Simulation summary

According to DFT (r2SCAN), the strontium platinum silicide Sr₂PtSi₃ [Fmmm, No. 69] has a V/N of 23.1 A^3/atom.

According to HSE06+D3(BJ), MgBi2F8 [C2/m] has a V/N of 14.1 A^3/atom.

According to DFT (r2SCAN), SrNi₂Ga₂ intermetallic [P4/nmm, No. 129] has a V/N of 17.6 A^3/atom.

Experimentally, CdCu2GeS4 (Pmn21) has a volume of 19.85 Å³/atom (diffraction). According to PET-MAD-S 1.6 (machine-learned potential), CdCu₂GeS₄ [C2, No. 5] has a V/N of 19.9 A^3/atom.